crystal	space group	system	method	remark	result	measured
lanthanum diphosphide	Cc, No. 9	-	r²SCAN with spin–orbit coupling	The undoped crystal's own electrons and holes change the coefficient by 10 μV/K or more up to 10¹⁸ per cm³ at 600 K and up to 10¹⁹ at 900 K, and the second set's often at heavier doping and lower temperature too. Those values, of which some even have their sign reversed, hang on the gap, and on giving electrons and holes the same relaxation time. r2SCAN usually makes a gap too narrow. HSE06 gives these bands a gap of 1.02 eV	intrinsic S at T = 600 K (DOS scattering model) -439 μV/K; intrinsic S at T = 900 K (DOS scattering model) -362 μV/K	-
RbNbS3	Cm, No. 8	Bi on the S site (site 3 of 4), 1 in every 18 substituted	HSE	doubtful	calculated maximum gap around the Fermi energy 0.982 eV	-
2H-SiC	P63mc	-	r²SCAN	-	sum of the 0 K compliance matrix elements S11 and S12 1.62 1/TPa; elastic compliance constant s13 at T = 0 K -0.13 1/TPa; elastic compliance constant s33 at T = 0 K 1.80 1/TPa	-
Ba3Lu2OsO9	P-3m1, No. 164	-	r²SCAN	-	⟨μ_spin(Os)⟩ including induced moments 1.97 μB	-
ScCo8	I4/mmm, No. 139	-	r²SCAN	-	density of states at the Fermi level 0.50 per eV per atom	-
PaOI3	C2/m, No. 12	-	r²SCAN+rVV10	-	volumetric mass density 5.69 g/cm3; energy above the convex hull of competing phases 56 meV/atom; cohesive energy Ec 4.65 eV/atom	-
Hg2Zn5Se7	I-4m2, No. 119	-	GGA-PBEsol	doubtful: the gap is so narrow that the bands may be inverted	electron effective mass m* 0.04 m_e	-
ZnGa2GeN4	Pmn21, No. 31	temperature: 300	r²SCAN	-	κph ∥ c (300 K, BTE, r2SCAN) 95.20 W/mK	-
platinum(IV) oxide	R-3m, No. 166	-	r²SCAN+rVV10	-	bulk elastic modulus 95 GPa	PtO2 (Pa-3): bulk modulus 314 GPa
Sc3RuPd2	P4/mmm, No. 123	-	r²SCAN	-	number of electrons in occupied 3d states per Sc atom 1.8; centre of gravity of the occupied Sc 3d states with respect to the Fermi energy -2.36 eV; number of electrons in occupied 4d states per Ru atom 7.5; centre of gravity of the occupied Ru 4d states with respect to the Fermi energy -2.14 eV; number of electrons in occupied 4d states per Pd atom 9.3; centre of gravity of the occupied Pd 4d states with respect to the Fermi energy -3.72 eV	-
Mn2Co3Tl	Cmmm	-	GGA-PBEsol	-	lowest zone-center optical phonon frequency (negative if imaginary) 79.49 1/cm	-
Ti4Cu2O	Fd-3m	(110) surface, ending in half a plane of Cu over 2 Ti and, on the other side, ending in half a plane of Cu over Ti3Cu2O	r²SCAN	-	surface energy averaged over both terminations 2.20 J m⁻²; average of the principal surface stresses (mean of both faces, tension positive) 2.0 N/m	-
Ca2Pt2GaGe3	Cm, No. 8	-	r²SCAN	-	bandgap calculated with spin–orbit coupling (SOC) 0.00 eV	-
FeCoPt2Ni2	P-6m2, No. 187	6 GPa	GGA-PBEsol	-	volume per atom 12 Å^3/atom	-
BaRh(BO3)2	R-3, No. 148	-	r²SCAN	-	Ba RMS displacement per axis at 298 K 0.093 Å; Rh RMS displacement per axis at 298 K 0.064 Å; B RMS displacement per axis at 298 K 0.078 Å; O RMS displacement per axis at 298 K 0.099 Å	-
Sr4Hf3ZrO12	P-1, No. 2	holes	HSE06 with spin–orbit coupling	-	S at carrier concentration 1e+18 cm⁻³ and T = 900 K 899 μV/K; S at carrier concentration 1e+19 cm⁻³ and T = 900 K 700 μV/K; S at carrier concentration 1e+20 cm⁻³ and T = 900 K 502 μV/K; S at carrier concentration 1e+21 cm⁻³ and T = 900 K 304 μV/K	-
Gd3Cu2CmO8	P4mm, No. 99	-	r²SCAN	-	magnitude of the Gd spin magnetic moment with spin-orbit coupling 6.82 μB; magnitude of the Cu spin magnetic moment with spin-orbit coupling 0.45 μB; Cm spin moment magnitude (with SOC) 6.09 μB	-
SrCa3Hf4O12	Pm, No. 6	La on the Ca site, 1a position (0.48, 0, 0.51), optimal growth conditions for forming this defect	r²SCAN with HSE06 band edges	further charges may be stable	formation energy in the +1 charge state with the Fermi level at the valence band maximum -4.81 eV; formation energy in the -1 charge state with the Fermi level at the valence band maximum 7.20 eV	-
silicon dioxide	Ia-3d, No. 230	under biaxial strain of +0.75% in the (111) plane	PET-OMAD-S (machine-learned potential)	-	volume per atom 18 Å^3/atom	unstrained SiO2 (P3221): volume 12.56 Å³/atom (298 K, diffraction)
Na2MnCr2Se6	C2/m, No. 12	-	r²SCAN with spin–orbit coupling	-	orbital magnetic moment of manganese with spins along the b axis 0.023 μB	-
CsAgRhF6	P312, No. 149	-	r²SCAN	-	ΔE_hull 33 meV/atom; cohesive energy Ec 3.56 eV/atom; volumetric mass density 4.07 g/cm3	-
(001)-oriented CaCu2Ge2 surface	I4/mmm, No. 139	half a plane of Ca termination above Ge	r²SCAN	-	outward relaxation of surface Ca atoms relative to the slab center -0.37 Å	-
Mn2AlB2 MAB phase	Cmmm	-1.2% biaxial strain in the (100) plane	GGA-PBEsol	-	lattice parameter a 2.891 Å; b-axis lattice constant 10.87 Å; unit-cell edge length c 2.764 Å; volumetric mass density 6.062 g/cm3; mean nearest-neighbor separation 1.985 Å; minimum first-shell coordination distance d_min of Al 2.236 Å	Mn2AlB2 (orthorhombic Fe2AlB2-type MAB phase, Cmmm): a = 2.918, b = 11.038, c = 2.893 Å (single crystal, on the paper's own axes)
L12 Pt3Cd	-	-	r²SCAN	-	elastic constant C11 259 GPa; elastic constant C12 187 GPa; elastic constant C44 73.8 GPa	-